Simulation summary

Hg2PO3F in Ibam, orthorhombic by r2SCAN+rVV10 -> cell volume per atom 17.3 Å³ per atom; vs experiment: volume 17.48 Å³/atom (298 K, diffraction)
Sr2Zn2I in R-3m, rhombohedral by r2SCAN+rVV10 -> cell volume per atom 30.6 Å³ per atom
MgTiN2 in Pmmn by hybrid DFT (HSE06) -> cell volume per atom 12.0 Å³ per atom
Ti3Co3B2P in P-62m, hexagonal by DFT (r2SCAN) -> cell volume per atom 10.8 Å³ per atom
Fe2P-type Pd2Ge by DFT (r2SCAN) -> cell volume per atom 15.1 Å³ per atom
half-Heusler NaZnAs by DFT-PBEsol -> cell volume per atom 20.2 Å³ per atom
KNaPb2O3 in P2_13, cubic by DFT (r2SCAN) -> cell volume per atom 19.5 Å³ per atom
MgZnO2 in R-3m, +0.75% biaxial strain in the (11-20) plane by DFT-PBEsol -> cell volume per atom 9.6 Å³ per atom
CsNaO in P4/nmm, tetragonal by DFT (r2SCAN) -> cell volume per atom 21.4 Å³ per atom
K2Au3BH4 in P3, trigonal by r2SCAN+rVV10 -> cell volume per atom 18.4 Å³ per atom
rhombohedral Sb in R-3m, rhombohedral, uniaxially strained by -0.5% along [1-100] by DFT-PBEsol -> cell volume per atom 29.8 Å³ per atom; vs experiment: unstrained Sb (R-3m): volume 29.96 Å³/atom (4 K, diffraction)
Cu2Ni3SnS6 in P1 by DFT (r2SCAN) -> cell volume per atom 18.3 Å³ per atom
NbSiAs in P4/nmm, tetragonal, under 2 GPa pressure by DFT (r2SCAN) -> cell volume per atom 16.0 Å³ per atom; vs experiment: NbSiAs (P4/nmm) at ambient pressure: volume 16.04 Å³/atom (diffraction)
BiSbTe3 in R3m by r2SCAN+rVV10 -> cell volume per atom 34.0 Å³ per atom
Na2CoInH6 in Fm-3m, cubic by DFT (r2SCAN) -> cell volume per atom 10.5 Å³ per atom
Sc3Ni2Si3 in Cmcm, orthorhombic by DFT (r2SCAN) -> cell volume per atom 15.6 Å³ per atom; vs experiment: volume 15.80 Å³/atom (diffraction)
Zr4CuGe in I422, tetragonal by DFT (r2SCAN) -> cell volume per atom 19.6 Å³ per atom
GaAl2P3 in I-4m2 by GFN1-xTB (tight binding) -> cell volume per atom 21.8 Å³ per atom
CaTh3As4 in P4/mmm, tetragonal by DFT (r2SCAN) -> cell volume per atom 27.2 Å³ per atom
B2 TiRu in Pm-3m, cubic by DFT (r2SCAN) -> cell volume per atom 14.4 Å³ per atom; vs experiment: volume 14.47 Å³/atom (diffraction)
amblygonite (LiAl(PO4)F) by DFT (r2SCAN) -> cell volume per atom 9.9 Å³ per atom
As in P2/m by DFT-PBEsol -> cell volume per atom 21.0 Å³ per atom; vs experiment: As (R-3m): volume 21.33 Å³/atom (78 K, diffraction)
Si2O3Cl2 in P321, trigonal by r2SCAN+rVV10 -> cell volume per atom 23.0 Å³ per atom; vs experiment: Si2O3Cl2 (R-3): volume 20.34 Å³/atom (291 K, diffraction)
BaCrS2 in P4/nmm, tetragonal by r2SCAN+rVV10 -> cell volume per atom 23.9 Å³ per atom